Task: estimate the r2SCAN+U result for LiMnNi2O6 in C2.
Answer: calculated min. direct gap 1.32 eV

Q: What does PET-OMAD-S (machine-learned potential) give for MgCu2-type BaPt2?
A: The bulk modulus K is 114 GPa.

Q: What does GGA-PBEsol give for rock-salt CTi?
A: The volume is 10 Å³/atom.
Experiment gives it a volume of 10.13 Å³/atom (diffraction).

Q: What does GGA-PBEsol give for rutile-type O2Rh?
A: The phonon-limited basal-plane resistivity at room temperature is 9.442 μΩ-cm, the ρc (phonon-limited, 300 K) is 12.37 μΩ-cm, the electron-phonon mass enhancement parameter λ is 0.172 and the electron mean free path (EMFP) at room temperature is 11.93 nm.
Measurements on O2Rh (P42/mnm) find a resistivity of 80 μΩ cm (film, 295 K).